Calculated properties

Compound & Space group & System & Method & Remark & Result & expt. \\
\hline
chalcopyrite-type CuPN$_{2}$ & - & +1.6% uniaxial strain parallel to [001] & r2SCAN & - & lowest optical phonon at the zone centre (negative if imaginary) 119.2 cm⁻¹; mean lattice thermal conductivity at 300 K 16.06 W/(m K); lattice thermal conductivity across the c axis at 300 K 15.05 W/(m K); lattice thermal conductivity along the c axis at 300 K 18.08 W/(m K); mean lattice thermal conductivity at 300 K with a single isotope of each element 16.12 W/(m K) & - \\
monoclinic K$_{4}$MnAs$_{2}$S$_{8}$ & P2/c, monoclinic & - & r2SCAN+rVV10 & - & Curie Weiss temperature -19 K & - \\
triclinic KTaSiS$_{5}$ & P$\bar{1}$, triclinic & - & r2SCAN & - & cohesive energy with spin-orbit coupling 4.59 eV/atom & - \\
tetragonal EuAg$_{2}$Zn$_{2}$ & I4/mmm, tetragonal & - & LDA & - & calculated band gap 0.0 eV & - \\
HgZn3Se4 & P-43m & - & PBEsol & - & lowest optical phonon at the zone centre (negative if imaginary) 37.01 cm⁻¹ & - \\
monoclinic HfO2 & P21/c & Zr on Hf's site next to interstitial Cu & HSE06 & - & transition level above valence band (+3/+2) 0.63 eV; transition level below conduction band (+3/+2) 5.05 eV; transition level above valence band (+2/+1) 2.41 eV; transition level below conduction band (+2/+1) 3.27 eV; transition level above valence band (+1/-1) 4.76 eV; transition level below conduction band (+1/-1) 0.92 eV & - \\
orthorhombic Nb$_{2}$PtN & Cmcm, orthorhombic & - & r2SCAN & - & states at Fermi level with spin-orbit coupling 0.45 per eV per atom; cohesive energy with spin-orbit coupling 6.63 eV/atom & - \\
fluorite cadmium(II) fluoride & - & - & GW (G0W0 from PBE) & - & calculated band gap 5.4 eV & band gap 8.0 eV (cubic fluorite) \\
Cs3AlO3 & P21/c & (100) surface, ending in Cs over O & r2SCAN & - & surface energy 0.2 J/m2 & - \\
tetragonal Cs$_{2}$TaOBr$_{5}$ & I4mm, tetragonal & - & PBEsol & - & hole mass (harmonic mean over directions) 1.120 m_e; highest zone-centre vibration of the computed cell 913.7 cm⁻¹ & - \\
orthorhombic Mg(NH$_{3}$)$_{2}$Br$_{2}$ & Pnma, orthorhombic & - & r2SCAN+rVV10 & - & electron density of states mass 0.35 m_e; effective density of conduction states at 300 K 5.3e+18 per cm³; distance to the next conduction band 1.25 eV; hole mass 1.7 m_e; hole density of states mass 1.6 m_e; effective density of valence states at 300 K 5.1e+19 per cm³ & - \\
orthorhombic C$_{4}$H$_{2}$O$_{3}$ & P2$_{1}$2$_{1}$2$_{1}$, orthorhombic & - & r2SCAN+rVV10 & - & highest phonon frequency 3279 cm-1; mean phonon frequency 922 cm-1; Debye temperature of the mean phonon frequency 1769 K; widest phonon gap 1377 cm-1; zero point energy 171.5 meV/atom; isochoric specific heat at 298 K 1.03 J/(g K) & - \\
hexagonal Co$_{5}$Si$_{3}$ & P6$_{3}$/mcm, hexagonal & - & r2SCAN & - & resistivity times mean free path along worst axis 32.8 ×10⁻¹⁶ Ω m²; spin polarisation of current 60 % & - \\
zincite (zinc(II) oxide) & - & tin on the zinc site paired with tin on the zinc site & r2SCAN & Sn_Zn–Sn_Zn(+4) may not be converged & lowest energy found relative to the nearest pair (charge +4, 4.56 Å apart) -0.19 eV & - \\
monoclinic copper hypophosphite & P2$_{1}$/c, monoclinic & - & r2SCAN+rVV10 & - & site moments (Cu) 0.72 μB & - \\
Na2TlBiBr6 & R3 & - & r2SCAN+rVV10 & - & electrons per atom (filled shells, Br 4p) 5.5; band centre from the valence band top (filled shells, Br 4p) -1.73 eV & - \\
monoclinic barium hexathiohypodiphosphate & P2$_{1}$/c, monoclinic & - & r2SCAN+rVV10 & - & highest phonon frequency 623 cm-1; highest longitudinal phonon frequency at gamma 623 cm-1; mean phonon frequency 241 cm-1; Debye temperature of the mean phonon frequency 463 K; widest phonon gap 109 cm-1; zero point energy 44.9 meV/atom & - \\
hexagonal Nd$_{3}$CuGeS$_{7}$ & P6$_{3}$, hexagonal & - & r2SCAN & - & elastic constant (C11) 124 GPa; elastic constant (C12) 40.5 GPa; elastic constant (C13) 50.7 GPa; elastic constant (C33) 95.6 GPa; elastic constant (C44) 37.4 GPa & - \\
zircon-type hafnium orthosilicate & - & chlorine interstitial & DD-RSH-CAM & - & emission width at 300 K (electron capture at charge 0) 0.88 eV & - \\
YCuO$_{2}$ (11$\bar{2}$2) deposited on CaNb$_{2}$O$_{4}$ (100), fit 2 & - & - & r2SCAN+rVV10 & - & work of separation 1.83 J/m²; shortest distance across 2.09 Å; interface dipole -0.0860 eV & - \\
Ni & Fm-3m & - & BLYP & - & bulk modulus 170 GPa & bulk modulus 187.6 GPa (0 K) \\
CaMg3GeN4 & Cm & Li on Mg's site, site 2a at 0.79 0 0.15 & r2SCAN with HSE06 band edges & further charges may be stable & transition level above valence band (0/-1) 0.73 eV; transition level below conduction band (0/-1) 1.59 eV & - \\
tetragonal NiCu$_{2}$Al$_{4}$ & I4/mmm, tetragonal & - & r2SCAN & - & permittivity at 633 nm (ε1) 5.0; permittivity at 633 nm (ε2) 31 & - \\
SnF4 & I4/mmm & - & optB86b-vdW & - & volume 13 Å³/atom & volume 13.01 Å³/atom (diffraction) \\